Computed values

## RuPaAsH (space group P4/nmm, #129)
r²SCAN results
enthalpy of formation: -0.74 eV per atom

## Mg3Y3Pt2Al (space group P31m), neutral Mg-on-Al antisite, 54-atom cell
r²SCAN results
mean radial displacement of the defect's first coordination shell (positive outward): 0.066 angstrom
greatest distance moved by any host atom: 0.089 angstrom

## C<sub>15</sub>H<sub>12</sub>N<sub>4</sub>O (space group P-1, #2)
r2SCAN+rVV10 results
energy separation between the two highest valence bands: 0.00 eV

## Y2Pt3Si2 (space group Pbam)
r²SCAN results
resistivity–mean free path product along the worst axis: 49.1 ×10⁻¹⁶ Ω m²

## Fm-3m Ag(111) on P63/mmc Re(0001)
r2SCAN+rVV10 results
interfacial work of separation: 3.27 J/m^2
shortest interfacial contact distance: 2.91 angstrom
contact potential difference Φ(Ag) − Φ(Re): -0.35 eV

## NbP(101) [I4<sub>1</sub>md] on a VFeSb(110) [F-43m] substrate
r2SCAN+rVV10 results
remark: this method failed a lab check: work of separation
interfacial work of separation: 3.54 J/m^2

## Sn3Ge8Si (space group P3m1), +6.75% shear strain between [11-20] and [0001]
r²SCAN results
lowest ω<sub>opt</sub>(Γ) (< 0 if imaginary): 34.05 cm⁻¹

## GaSc<sub>4</sub>AsTe<sub>2</sub> (space group P2/m, #10)
r²SCAN results
plasma frequency: 2.16 eV
rms band velocity at the Fermi level: 3.89 ×10⁵ m/s
product of resistivity and mean free path: 45.3 ×10⁻¹⁶ Ω m²
plasma frequency along the direction where it is lowest: 1.91 eV
largest principal plasma frequency: 2.40 eV
product of resistivity and electron mean free path along the most favourable axis: 38.6 ×10⁻¹⁶ Ω m²

## Sn<sub>2</sub>KSe<sub>2</sub>S<sub>2</sub> (space group P1, #1)
GGA-PBEsol results
hole effective mass (harmonic mean over directions): 2.010 m_0
energy relative to the composition-weighted average of KSn<sub>2</sub>Se<sub>4</sub> and KSn<sub>2</sub>S<sub>4</sub> in their Cm forms: 3.157 meV atom⁻¹

## PtSnS<sub>3</sub>Te (space group P3m1, #156), +0.8% uniaxial strain parallel to [11-20]
HSE results
N(E) within ~0.2 eV of E<sub>F</sub>: 0.152 states/eV per atom

## BiCaS<sub>2</sub>F (space group P4/nmm, #129)
r2SCAN+rVV10 results
energy above the hull (EAH): 26 meV atom⁻¹
cohesive energy: 4.35 eV per atom
calculated density: 5.20 g/cm³
ΔE<sub>f</sub> with SOC: -1.928 eV per atom

## Cu3CeBi2 (space group P-3m1)
GGA-PBEsol results
lowest ω<sub>opt</sub>(Γ) (< 0 if imaginary): 39.79 cm⁻¹

## thallium oxychloride (TlOCl) (space group Pmmn, #59)
r2SCAN+rVV10 results
density-of-states mass m<sub>d</sub>* for holes: 7.1 m_0
effective valence band density of states (300 K): 4.8e+20 per cm³
energy separation between the two highest valence bands: 0.00 eV

## La6CSe3S2 (space group C2/m)
r2SCAN+rVV10 results
real part of the dielectric function at 633 nm: 1.2
imaginary part of the relative permittivity at 633 nm: 3.1

## RhZrMg (space group Pnma, #62)
r²SCAN results
stiffness matrix element C<sub>44</sub>: 49.1 GPa
stiffness matrix element C<sub>55</sub>: 31.7 GPa
stiffness matrix element C<sub>66</sub>: 38.1 GPa

## ReK<sub>2</sub>O<sub>4</sub> (space group C2/m, #12)
r²SCAN results
enthalpy of formation: -1.94 eV per atom

## InGaAs<sub>2</sub>(100) [P-4m2] [zincblende (110)] with a W<sub>2</sub>B(211) [I4/mcm] overlayer
r2SCAN+rVV10 with HSE06 band edges results
remark: this method failed a lab check: a barrier's change between two metals on one substrate
Φ<sub>Bn</sub>: -0.249 eV
Φ<sub>Bp</sub>: 0.808 eV

## Ba2Au4GaSi3 (space group P-4m2)
r²SCAN results
number of 4p electrons per gallium atom in filled states: 2.4
DOS-weighted average of E − E<sub>F</sub> over occupied Ga 4p states: -3.26 eV
number of 3p electrons per silicon atom in filled states: 3.2
DOS-weighted average of E − E<sub>F</sub> over occupied Si 3p states: -3.06 eV

## aluminum antimonide (AlSb) (space group Pm-3n, #223)
r2SCAN+rVV10 results
enthalpy of formation: -0.01 eV per atom
experiment: AlSb (F-43m): formation enthalpy -50.4 kJ/mol

## Pt<sub>2</sub>Co (space group Cmcm, #63)
r²SCAN results
resistivity–mean free path product along the worst axis: 11.4 ×10⁻¹⁶ Ω m²
transport spin polarization P<sub>t</sub>: 2 %

## NaGdS<sub>2</sub>O<sub>8</sub> (space group P2<sub>1</sub>/m, #11)
r²SCAN results
stiffness matrix element C<sub>44</sub>: 18.9 GPa
stiffness matrix element C<sub>55</sub>: 31.2 GPa
stiffness matrix element C<sub>66</sub>: 17.9 GPa
stiffness matrix element C<sub>15</sub>: 1.7 GPa
stiffness matrix element C<sub>25</sub>: 10.7 GPa
stiffness matrix element C<sub>35</sub>: 6.5 GPa

## ZnAu<sub>2</sub>NiSc<sub>4</sub> (space group R-3m, #166)
r²SCAN results
G-modulus: 41.7 GPa
Young's modulus: 111 GPa
Poisson coefficient: 0.33
calculated density: 7.93 g/cm³
K: 107 GPa
universal anisotropy index (5G_V/G<sub>R</sub> + K<sub>V</sub>/K<sub>R</sub> − 6): 0.35

## Pb<sub>3</sub>Cd<sub>2</sub>S<sub>3</sub>Se<sub>2</sub> (space group R-3m, #166), using the Mg<sub>2</sub>Pb<sub>3</sub>S<sub>3</sub>Se<sub>2</sub> cell parameters
GGA-PBEsol results
50th-percentile optical transition energy: 3.023 eV

## Heusler GaCo<sub>2</sub>Fe, scandium dopant on an iron site, 1 out of 8
GGA-PBEsol results
a-axis lattice constant: 5.666 angstrom
average distance from the impurity site to the 8 nearest atoms: 2.524 angstrom
ΔV<sub>atom</sub>/V<sub>atom</sub>: 1.588 %

## Ag<sub>2</sub>RuLa<sub>4</sub> (space group C2/m, #12)
r²SCAN results
bulk modulus B<sub>0</sub>: 35 GPa

## Ag<sub>2</sub>NiMg<sub>6</sub> (space group P-62m, #189)
r²SCAN results
mean Mg Bader volume: 7.5 Å3
mean Ni Bader volume: 41.5 Å3
mean Ag Bader volume: 40.1 Å3

## Mg2AuAg (space group I-4m2)
GGA-PBEsol results
enthalpy of formation: -0.40 eV per atom

## Ge<sub>3</sub>Si<sub>2</sub>O<sub>25</sub>P<sub>6</sub> (space group P-31c, #163), Ge and Si on each other's sites, charge: 0
r²SCAN results
formation energy of a pair of neighbouring anti-site defects: 0.78 eV

## Ca3TaN3 (space group Cmcm), Ca 2p core level, reference: calcium, in space group 225
r²SCAN results
binding energy relative to the valence band maximum: 345.24 eV
BE shift: -0.96 eV
initial-state contribution to the core-level shift: -2.44 eV
core-hole screening contribution to the binding energy shift: 1.47 eV

## HfBa<sub>5</sub>N<sub>4</sub>F<sub>2</sub> (space group Amm2, #38)
r²SCAN results
mean Ba Bader volume: 27.1 Å3
mean Hf Bader volume: 13.8 Å3
mean N Bader volume: 20.6 Å3
mean F Bader volume: 16.2 Å3

## Eu<sub>5</sub>O<sub>10</sub>Se<sub>2</sub>Br<sub>3</sub> (space group C2/m, #12)
r²SCAN results
remark: One compound that might be among its lowest competing phases, Eu2O2(SeO3) (structure by analogy, space group Aem2, with 32 atoms in its primitive cell), went uncalculated, so the energy above the hull may be too low
energy above the hull (EAH): 0.0 meV atom⁻¹

## YPb<sub>2</sub>TlBr<sub>8</sub> (space group P2/m, #10)
r2SCAN+rVV10 results
effective mass of electrons: 0.85 m_0